At the DFT-r2SCAN level, V<sub>7</sub>Os [#139] shows an average partial charge on vanadium by Bader partitioning of 0.32 e and an average partial charge on osmium by Bader partitioning of -2.22 e.

According to r2SCAN+rVV10, La8SiSb5 [I-4] has an average volume of lanthanum atoms by Bader partitioning of 25.4 Å^3, an average volume of silicon atoms by Bader partitioning of 35.5 Å^3 and an average volume of antimony atoms by Bader partitioning of 41.1 Å^3.

At the DFT-r2SCAN level, Mg<sub>4</sub>IrCu [#97] shows a relative increase in electrical resistivity with temperature at room temperature of 0.36 % per K, an electrical resistivity at 77 K of 3.2 μΩ-cm, an electrical resistivity ρ at room temperature of a 8 nm wire oriented along the most favourable of the three axes of 54 μΩ-cm, a current-weighted MFP at room temperature of 21 nm, a Drude relaxation time at room temperature of 37 fs and an electronic thermal conductivity from the Wiedemann–Franz law at room temperature of 38 W/(m·K).

According to r2SCAN+U, Sr<sub>4</sub>GaMoO<sub>8</sub> [#65] has a VB1–VB2 splitting in the spin channel of the VBM of 1.37 eV.

At the r2SCAN+rVV10 level, PtSn<sub>2</sub>(111) (Fm-3m) deposited on Ta<sub>2</sub>N(0001) (P-31m) shows a work of separation W<sub>sep</sub> of 2.74 J m-2, a shortest nearest-neighbour distance across the interface of 2.65 Å and a contact potential of -0.61 eV.

In experiments on RbYS2 (R-3m), the volume is 26.95 Å³/atom (302 K, diffraction). According to DFT-r2SCAN, RbYS2 [P63/mmc] has a volume of 27 Å3/atom.

At the r2SCAN+rVV10 level, K8CaPo6 [I-42m] shows a density of states at the Fermi energy of 0.35 per eV per atom.

According to r2SCAN shifted to the HSE06 gap, LiSn<sub>2</sub>F<sub>5</sub> [#9] has a static index of refraction (electronic only) of 1.81, an electronic dielectric constant of 3.27, an optical constant n at 589 nm of 1.86, a birefringence in the long-wavelength limit of 0.075, a Δn at 589 nm of 0.096 and an Abbe value of 21.

At the BEEF-vdW level, Mn<sub>2</sub>IrNi<sub>3</sub>Ga<sub>2</sub> [#115] shows a volume of 13 Å3/atom.

According to DFT-r2SCAN, Sr<sub>3</sub>AlHO<sub>4</sub> [#140] (at a temperature of 300 K) has an ω at 50% κ<sub>ph</sub> accumulation of 78 1/cm and an ω at 90% κ<sub>ph</sub> accumulation of 393 1/cm.

According to DFT-r2SCAN, Mg<sub>3</sub>RuRh<sub>2</sub>Ga<sub>3</sub> [#189] has a C<sub>abs</sub>/V of a small sphere in water (400–700 nm) of 18 μm²/μm³ and a C<sub>abs</sub>/V of a small sphere in water (700–1350 nm) of 5.3 μm²/μm³.

According to DFT-r2SCAN, LiCuO [I4/mmm] has an energy above the ground-state hull of 0.0 meV atom⁻¹, a cohesive energy E<sub>c</sub> of 4.07 eV/atom and a mass per unit volume of 4.26 g/cm³.

According to optPBE-vdW, VMo [Imma] has a density of states within about 0.2 eV of the Fermi energy of 0.733 states/eV per atom, a mean magnitude of the group velocity on the Fermi surface of 5.027 10⁵ m/s, a free-carrier plasma energy averaged over all directions of 6.691 eV and an orientationally averaged ρλ figure of merit of 6.947 10⁻¹⁶ Ω m².

According to DFT-PBEsol, La<sub>2</sub>RuZn<sub>3</sub> [#166] has a density of states within about 0.2 eV of the Fermi energy of 0.805 states/eV per atom, a free-carrier plasma energy averaged over all directions of 4.136 eV, a basal-plane Drude plasma energy ħω_p of 4.393 eV, a Drude plasma energy ħω_p along the c axis of 3.565 eV, an orientationally averaged ρλ figure of merit of 11.52 10⁻¹⁶ Ω m² and a ρλ figure of merit for basal-plane transport of 10.97 10⁻¹⁶ Ω m².

At the SevenNet-0 (machine-learned potential) level, ordered Hf<sub>0.5</sub>Ti<sub>0.5</sub>Ru [#225] (+2.4% biaxial strain parallel to (001), zero out-of-plane strain) shows a lowest zone-centre optic mode frequency (negative when imaginary) of 66.76 1/cm.

At the DFT-r2SCAN level, Sc3ZnC [Imma] shows a V<sub>zz</sub>(Zn) of -2.54 ×10²¹ V/m², a quadrupole asymmetry parameter for zinc of 0.19, a magnitude of C<sub>Q</sub>(Zn) of 7.48 MHz, a maximum zinc nuclear quadrupole resonance (NQR) frequency of 2.23 MHz, a V<sub>zz</sub>(C) of -0.11 ×10²¹ V/m² and a quadrupole asymmetry parameter for carbon of 0.48.

According to DFT-r2SCAN, NdCdTl [#194] (remark: metallic, and in good metals electrons carry most of the heat) has a K/μ of 1.68, a longitudinal elastic wave velocity (v<sub>l</sub>) of 3.34 km s⁻¹, a speed of sound (transverse waves) of 1.93 km s⁻¹, an average acoustic velocity of 2.14 km s⁻¹, a Debye temperature (Θ<sub>D</sub>) of 213 K and an amorphous limit of the lattice thermal conductivity of 0.45 W/(m·K).

According to r2SCAN+U+rVV10, Cs3CrBr6 [P21/c] has a density of states effective mass for electrons of 5.3 m₀, an electron effective density of states (Nc) at room temperature of 3.1e+20 cm⁻³, an energy separation to the next conduction band of the same spin of 0.02 eV, a hole effective mass m<sub>h</sub>* of 9.5 m₀, a hole DOS mass m<sub>dh</sub> of 9.6 m₀ and an effective DOS N<sub>v</sub> (T = 300 K) of 7.5e+20 cm⁻³.

According to rVV10, C<sub>20</sub>H<sub>12</sub>F<sub>2</sub>N<sub>4</sub>O<sub>4</sub> [#15] ((100) biaxial strain, ε = +1%) (remark: doubtful) has an electron effective mass m* of 8.49 m₀.

At the DFT-r2SCAN level, SrPdAuGa2 [P4/nmm] shows a V<sub>zz</sub>(Sr) of 1.22 ×10²¹ V/m², a quadrupole asymmetry parameter for strontium of 0.00, a magnitude of C<sub>Q</sub>(Sr) of 9.02 MHz, a maximum strontium nuclear quadrupole resonance (NQR) frequency of 1.50 MHz, a V<sub>zz</sub>(Pd) of -1.41 ×10²¹ V/m² and a quadrupole asymmetry parameter for palladium of 0.00.

When SiO2 (amorphous, fused silica) is measured, the bulk modulus is 37 GPa (approximate value). At the DFT-r2SCAN level, SiO<sub>2</sub> [#33] shows a B<sub>0</sub> of 19 GPa.

At the r2SCAN + spin-orbit coupling level, p-type carriers in layered perovskite Sr<sub>2</sub>Nb<sub>2</sub>O<sub>7</sub> [#36] shows a thermopower S with 1e+18 carriers/cm³ at 900 K of 816 μV/K, a thermopower S with 1e+19 carriers/cm³ at 900 K of 618 μV/K, a thermopower S with 1e+20 carriers/cm³ at 900 K of 420 μV/K and a thermopower S with 1e+21 carriers/cm³ at 900 K of 227 μV/K.

According to DFT-r2SCAN, Ti<sub>6</sub>NiRh<sub>5</sub> [#71] has a magnetization M of 0.0 Bohr magnetons per atom.

At the DFT-r2SCAN level, ordered Cs<sub>2</sub>Te<sub>0.8</sub>Se<sub>0.2</sub> [#87] shows a r2SCAN band gap before spin-orbit correction of 2.24 eV.

According to r2SCAN+rVV10, LaTe<sub>2</sub>S [#63] has a computed electronic band gap of 0.0 eV.

When undoped NiWO4 (wolframite, P2/c) is measured, the band gap is 2.97 eV. At the CAM-B3LYP level, an antimony substitutional on tungsten in wolframite-type NiWO<sub>4</sub> (sublattice concentration 1/4) (remark: not the ground state; doubtful) shows a computed maximum bandgap in the neighbourhood of the Fermi energy of 4.445 eV.

According to r2SCAN+rVV10, BaAu2Bi2 [P21/m] has an average volume of barium atoms by Bader partitioning of 28.2 Å^3, an average volume of gold atoms by Bader partitioning of 27.4 Å^3 and an average volume of bismuth atoms by Bader partitioning of 29.4 Å^3.

At the DFT (LDA) level, MgSnSSe [#12] (remark: doubtful: it includes the strain energy of another functional's geometry) shows a heat of formation of -0.9 eV/atom.

According to r2SCAN+rVV10 with HSE06 band edges, a boron substitutional on silicon in orthorhombic SiS<sub>2</sub> (growth conditions most conducive to defect formation) (remark: further charges may be stable) has a formation energy at the VBM for charge state 0 of 1.36 eV and a formation energy at the VBM for charge state -1 of 2.63 eV.

At the DFT-r2SCAN level, Li<sub>4</sub>Mg<sub>2</sub>HgTl [#115] shows a Hg 5d projected DOS at the Fermi level (states/eV per Hg atom) of 0.007, a Tl 6s projected DOS at the Fermi level (states/eV per Tl atom) of 0.040 and a Tl 6p projected DOS at the Fermi level (states/eV per Tl atom) of 0.84.

At the r2SCAN+rVV10 level, glassy arsenic-tellurium-selenium (26 at.% As, 40 at.% Te and 34 at.% Se) (remark: a learned potential made the glass; this method failed its lab check; its conductivities tend to be low) shows an AF thermal conductivity at room temperature of 0.135 W/(m·K) and a thermal diffusivity κ/(ρc) at room temperature of 0.109 mm²/s.

At the DFT-r2SCAN level, Na<sub>2</sub>SnO<sub>3</sub> [#15] shows an electron effective mass m* of 0.36 m₀.